Researchers measured C8H12Br2O (P-1, Z = 2, 293 K, diffraction) and found that its unit-cell volume is 465 Å³.

Researchers measured TbAs (Fm-3m, 8 atoms per cell, powder) and found that its unit-cell volume is 197 Å³.

Researchers measured Pu2C3 (cubic, I-43d, Z = 8, 1773 K, X-ray diffraction) and found that its unit-cell volume is 580 Å³.

Researchers measured H7C3NClF (P21/c, 52 atoms per cell, 93 K, diffraction) and found that its unit-cell volume is 494 Å³.

When BiTeI (hexagonal layered polar ambient-pressure phase, P3m1, 3 atoms per cell, x-ray diffraction) is measured, the unit-cell volume is 112 Å³.

When Na2Ge2Se5 (Cmcm, Z = 8, diffraction) is measured, the unit-cell volume is 1990 Å³.

When C4H2NS (P21/c, Z = 4, 153 K, diffraction) is measured, the unit-cell volume is 374 Å³.

Researchers measured CaCu3Rh4O12 (cubic AA'3B4O12-type perovskite, Im-3, 40 atoms per cell) and found that its unit-cell volume is 404 Å³.

Researchers measured Fe2N (P-31m, Z = 3, diffraction) and found that its unit-cell volume is 88 Å³.

When Sn2Mn (CuAl2 type (C16), I4/mcm, 12 atoms per cell) is measured, the unit-cell volume is 240 Å³.

Researchers measured YAl2 (Cu2Mg type, Fd-3m, 24 atoms per cell) and found that its unit-cell volume is 482 Å³.

When PrBi (NaCl type (B1), Fm-3m, 8 atoms per cell) is measured, the unit-cell volume is 268 Å³.

Researchers measured CdPH5C2O4 (Pmn21, 26 atoms per cell, 100 K, diffraction) and found that its unit-cell volume is 288 Å³.

Researchers measured Cs2AgSbBr6 (Fm-3m, 40 atoms per cell, single crystal, single-crystal X-ray diffraction) and found that its unit-cell volume is 1390 Å³.

Researchers measured RbFeF4 (Pbcm, Z = 4, diffraction) and found that its unit-cell volume is 362 Å³.

Researchers measured GdFe2 (MgCu2 type, Fd-3m, Z = 8, X-ray diffraction) and found that its unit-cell volume is 406 Å³.